{"compound": "KTbS2", "space_group": "R-3m", "system": "Tm at the Tb position, growth conditions most conducive to defect formation", "method": "r²SCAN+rVV10 with HSE06 band edges", "formation energy with Fermi level at valence band top (charge +2) [eV]": 0.54, "formation energy with Fermi level at valence band top (charge +1) [eV]": 0.04, "formation energy with Fermi level at valence band top (charge 0) [eV]": 0.05}
{"compound": "Ca2Fe2Si2C", "space_group": "C2/m", "method": "r²SCAN", "formation energy [eV/atom]": -0.32}
{"compound": "RbNiTc2O8", "space_group": "C2/m", "method": "HSE", "calculated gap of one spin [eV]": 4.12}
{"compound": "α-quartz-type boron arsenate", "method": "r²SCAN", "volume [Å³/atom]": 10.3, "measured": "volume 10.25 Å³/atom (diffraction)"}
{"compound": "Y3MgPd12", "space_group": "P4/mmm", "method": "r²SCAN", "mean Bader charge (Y) [e]": 1.74, "mean Bader charge (Mg) [e]": 1.61, "mean Bader charge (Pd) [e]": -0.57}
{"compound": "K2Li2ThO4", "space_group": "C2/m", "system": "under biaxial strain of -0.75% in the (001) plane", "method": "r²SCAN", "lowest optical phonon at the zone centre (negative if imaginary) [cm⁻¹]": 90.78, "mean electronic relative permittivity": 3.035, "long-wavelength refractive index (mean over directions)": 1.742}
{"compound": "germylpotassium", "space_group": "P21/m", "method": "r²SCAN", "field gradient Vzz (K) [×10²¹ V/m²]": -0.72, "field gradient's asymmetry (K)": 0.09, "quadrupole coupling size (K) [MHz]": 1.05, "highest NQR line (K) [MHz]": 0.524, "field gradient Vzz (Ge) [×10²¹ V/m²]": -14.6, "field gradient's asymmetry (Ge)": 0.08}
{"compound": "CdGeAsP", "space_group": "I212121", "system": "H interstitial defect", "method": "r²SCAN with HSE06 band edges", "transition level below conduction band (+1/0) [eV]": 0.00}